AlCo2LiO4 in Pc, monoclinic; r²SCAN+U; site magnetic moment (max.) 2.49 Bohr magnetons; Js 0.00 T; energy of the lowest non-ferromagnetic order relative to the ferromagnetic state -28 meV per magnetic atom
double perovskite OsScBa2O6; HSE06; Js 0.00 T
Li2PdPt in Pnma; r²SCAN+rVV10; formation energy from the elements -0.48 eV per atom
NaNCO in R3m, rhombohedral, under biaxial strain of +1.5% in the (0001) plane, other dimensions fixed; r2SCAN; hole conductivity effective mass (directional harmonic mean) 2.424 mₑ; elastic strain energy 0.706 meV/atom; ⟨σ∥⟩ (tension positive) 0.802 GPa
defect chalcopyrite cadmium thiogallate in I-4, tetragonal; r2SCAN; conduction-band effective mass 0.24 mₑ; vs lab value: electron mass = 0.21 m_e (single crystal, along c, 10 K, analysis of measured exciton spectra)
ordered Rb0.5Na0.5PO3 in P1, triclinic; HSE06; calculated energy band gap 6.86 eV
Bi3Pb3GdLi in R-3m, rhombohedral; r2SCAN; mean atomic volume 29.2 Å³/atom
CsAsF4 (cesium tetrafluoroarsenate(III)) in P21, monoclinic; r2SCAN; calculated density 3.90 g/cm3; energy relative to the most stable decomposition products 8 meV/atom
tetragonal barium titanate in P4mm, tetragonal; GW (G0W0 from PBEsol); calculated energy band gap 3.45 eV; vs lab value: band gap = 3.3 eV (tetragonal)
Ca3SiN in Pm-3m; r2SCAN; calculated density 2.46 g/cm3; energy relative to the most stable decomposition products 78 meV/atom; cohesive energy 3.89 eV per atom; DOS at the Fermi level 0.58 per eV per atom
SnCaS2 in Cmcm, orthorhombic; r²SCAN+rVV10; mean atomic volume 23.4 Å³/atom
Bi2BaO6 in P-31m, trigonal; PBE; mean atomic volume 18.1 Å³/atom
Ti5SiSb2 in I4/mcm, tetragonal; r2SCAN; spin polarization of the current (negative for minority spin) 0.0 %; minimum directional plasma frequency 1.94 eV; max. eigenvalue of the ωp tensor 3.31 eV; electron mean free path–resistivity product λρ_0 19.8 10⁻¹⁶ Ω m²; ρ × λ (best axis) 12.6 10⁻¹⁶ Ω m²; resistivity scaling figure of merit ρ0 × λ (worst axis) 27.9 10⁻¹⁶ Ω m²
ScC2O4Br3 in C2/m, monoclinic; r²SCAN+rVV10; frequency of the lowest Γ-point optical mode 35 cm-1; highest zone-centre vibrational frequency including the LO shift 2452 cm-1
GaLa2Ge2 in Cmcm, orthorhombic; LDA; mean atomic volume 23.4 Å³/atom
VO (vanadium monoxide) in Pmmn, orthorhombic; r2SCAN; magnetic moment per atom 0.00 μB/atom
wurtzite ZnO in P63mc; PBEsol; a 3.231 Å; unit-cell parameter c 5.216 Å; calculated density 5.730 g/cm3; mean distance to the closest neighbouring atom 1.970 Å; d_min(Zn–any atom) 1.970 Å; vs lab value: a = 3.24, c = 5.18 Å (298 K), density = 5.68 g/cm³ (hexagonal (6mm), single crystal)
Hg3STe2 in I-4m2, tetragonal; PET-OMAD-S (machine-learned potential); lowest zone-center optical phonon frequency (negative if imaginary) 10.24 cm-1
MoZr3N4 in P-6m2; PET-OMAD-S (machine-learned potential); mean atomic volume 11.2 Å³/atom
Tl3O2H2Cl in Cm, monoclinic; vdW-DF-cx; calculated density 7.56 g/cm3
HfAg2In in Fm-3m; PET-OMAD-S (machine-learned potential); formation energy from the elements -0.09 eV per atom
CrMg2F6 in P2/m, monoclinic; r²SCAN+U; calculated smallest direct gap 3.21 eV
Si3Br7 in R-3, rhombohedral; r²SCAN+rVV10; calculated energy band gap 0.40 eV
rhombohedral perovskite potassium niobate; GW (G0W0 from LDA); calculated energy band gap 3.59 eV
CaCs2SiO4 in P21/m, monoclinic; DD-r²SCANH with spin-orbit coupling; calculated energy band gap 7.45 eV
AsSbSe2Te, sheet, two layers, parallel, Se over As; HSE06@PBE (remark: doubtful); E_vac − E_CBM 4.53 eV
CsCu2Br3 in Cmcm; r²SCAN+rVV10; calculated density 4.96 g/cm3; energy relative to the most stable decomposition products 1 meV/atom; cohesive energy 3.18 eV per atom
Be2Li4GeSi in P-6m2, hexagonal; PBEsol with the coupling to phonons; electronic specific heat coefficient γ 2.25 mJ/(mol K²)
WTeSe in C2/m, sheet, 2 layers; PBE+D3(BJ); energy of cleavage 0.59 J/m^2
HfKF5 in C2/c, monoclinic; r2SCAN; calculated energy band gap 8.06 eV
Rh2CoGe in I4/mmm, double counting: fixed, kelvin: 600; PBEsol+DMFT at 600 K with a fixed double counting, paramagnetic; paramagnetic DMFT band gap 0.0 eV; DFT+DMFT mass enhancement factor 1.8; DMFT Sommerfeld coefficient per mole of formula units 9.9 mJ/(mol K²); maximum persistent local magnetic moment along one axis in the paramagnetic state (DMFT) 1.9 Bohr magnetons; largest unscreened (instantaneous) local moment along one axis within DMFT 2.02 Bohr magnetons
Nb3Ba4LiO12 in R3m, rhombohedral; r2SCAN; ω_max(Γ) without LO-TO splitting 806 cm-1; frequency of the most intense Raman mode in the 120–400 cm⁻¹ range 194 cm-1; scattering efficiency S of the strongest band at Raman shifts from 120 to 400 cm⁻¹ 232.7 10⁻⁹ per cm and steradian; combined scattering efficiency of all Raman peaks from 120 to 400 cm⁻¹ (longitudinal optical phonons omitted) 1137.2 10⁻⁹ per cm and steradian; area of the most intense Raman band in the 120–400 cm⁻¹ range as a percentage of the full-spectrum area 12 %